Calculated properties

Ti3VC4 (space group Pm-3m)
functional: DFT-r2SCAN
average linear thermal expansion coefficient at 300 K: 6.841 ppm/°C
average Grüneisen parameter at 300 K: 1.916
constant-pressure heat capacity at 300 K: 141.12 J/(mol K)
S_298.15: 106.96 J/(mol K)

B1 RbCl
functional: DFT-r2SCAN
average linear thermal expansion coefficient at 300 K: 33.55 ppm/°C
average Grüneisen parameter at 300 K: 1.511
constant-pressure heat capacity at 300 K: 51.18 J/(mol K)
S_298.15: 94.10 J/(mol K)
measured: linear thermal expansion coefficient = 36 10⁻⁶/K (NaCl type), Grüneisen parameter = 1.53 (298.15 K, thermodynamic), heat capacity = 52.41 J/(mol K) (298 K), standard entropy = 96 J/(mol K) (cubic, 298 K)

Zr2AlB6 (space group R-3m)
functional: DFT-r2SCAN
average linear thermal expansion coefficient at 300 K: 6.569 ppm/°C
average Grüneisen parameter at 300 K: 1.592
constant-pressure heat capacity at 300 K: 147.24 J/(mol K)
S_298.15: 114.21 J/(mol K)

Y2VAsO8 (space group I-4m2)
functional: PET-OMAD-S (machine-learned potential)
average linear thermal expansion coefficient at 300 K: 4.068 ppm/°C
average Grüneisen parameter at 300 K: 0.677
constant-pressure heat capacity at 300 K: 224.2 J/(mol K)
S_298.15: 231.4 J/(mol K)

Sr3CaN2Br2 (space group Pm)
functional: PET-OMAD-S (machine-learned potential)
average linear thermal expansion coefficient at 300 K: 19.00 ppm/°C
average Grüneisen parameter at 300 K: 1.662
constant-pressure heat capacity at 300 K: 190.96 J/(mol K)
S_298.15: 273.44 J/(mol K)

ZrTi2Os3 (space group P-3m1)
functional: DFT-PBEsol
average linear thermal expansion coefficient at 300 K: 5.765 ppm/°C
average Grüneisen parameter at 300 K: 1.721
constant-pressure heat capacity at 300 K: 140.52 J/(mol K)
S_298.15: 178.02 J/(mol K)

PdAlSn (space group F-43m)
functional: DFT-r2SCAN
average linear thermal expansion coefficient at 300 K: 11.42 ppm/°C
average Grüneisen parameter at 300 K: 1.882
constant-pressure heat capacity at 300 K: 72.72 J/(mol K)
S_298.15: 103.32 J/(mol K)

Rb4HCl3 (space group Pm-3m)
functional: DFT-r2SCAN
average linear thermal expansion coefficient at 300 K: 36.37 ppm/°C
average Grüneisen parameter at 300 K: 1.542
constant-pressure heat capacity at 300 K: 199.20 J/(mol K)
S_298.15: 356.72 J/(mol K)

CsI (space group Fm-3m)
functional: DFT-r2SCAN
average linear thermal expansion coefficient at 300 K: 38.05 ppm/°C
constant-pressure heat capacity at 300 K: 52.32 J/(mol K)
S_298.15: 126.04 J/(mol K)
measured: CsI (B2, Pm-3m): standard entropy = 123.1 J/(mol K) (298.15 K); CsI (CsCl type, Pm-3m): linear thermal expansion coefficient = 48 10⁻⁶/K (single crystal); CsI (Pm-3m): heat capacity = 52.2 J/(mol K)

bcc V, initial structure: BCC
functional: DFT-r2SCAN
average linear thermal expansion coefficient at 300 K: 8.101 ppm/°C
average Grüneisen parameter at 300 K: 1.553
constant-pressure heat capacity at 300 K: 24.65 J/(mol K)
S_298.15: 30.64 J/(mol K)
measured: linear thermal expansion coefficient = 8.3 10⁻⁶/K (286 to 373 K), Grüneisen parameter = 1.29, heat capacity = 25.6 J/(mol K) (bcc, 298 K), standard entropy = 28.9 J/(mol K) (298.15 K, evaluated compilation)

Y3AlN (space group Pm-3m)
functional: DFT-PBEsol
average linear thermal expansion coefficient at 300 K: 7.808 ppm/°C
average Grüneisen parameter at 300 K: 1.246
constant-pressure heat capacity at 300 K: 114.75 J/(mol K)
S_298.15: 147.20 J/(mol K)

BiScO3 (space group R3c)
functional: DFT-PBEsol
average linear thermal expansion coefficient at 300 K: 6.865 ppm/°C
average Grüneisen parameter at 300 K: 0.856
constant-pressure heat capacity at 300 K: 103.80 J/(mol K)
S_298.15: 117.85 J/(mol K)

CuAu-ordered CuAlSe2
functional: DFT-r2SCAN
average linear thermal expansion coefficient at 300 K: 7.752 ppm/°C
average Grüneisen parameter at 300 K: 0.962
constant-pressure heat capacity at 300 K: 92.40 J/(mol K)
S_298.15: 132.56 J/(mol K)

RhMg (space group R-3m)
functional: PET-OMAD-S (machine-learned potential)
average linear thermal expansion coefficient at 300 K: 12.58 ppm/°C
average Grüneisen parameter at 300 K: 1.779
constant-pressure heat capacity at 300 K: 46.36 J/(mol K)
S_298.15: 58.86 J/(mol K)

Zr2ScAl9 (space group P-3m1)
functional: DFT-PBEsol
average linear thermal expansion coefficient at 300 K: 11.43 ppm/°C
average Grüneisen parameter at 300 K: 1.601
constant-pressure heat capacity at 300 K: 274.8 J/(mol K)
S_298.15: 290.5 J/(mol K)

rock salt RbH
functional: DFT-r2SCAN
remark: doubtful
average linear thermal expansion coefficient at 300 K: 36.07 ppm/°C
average Grüneisen parameter at 300 K: 1.103
constant-pressure heat capacity at 300 K: 40.26 J/(mol K)
S_298.15: 62.88 J/(mol K)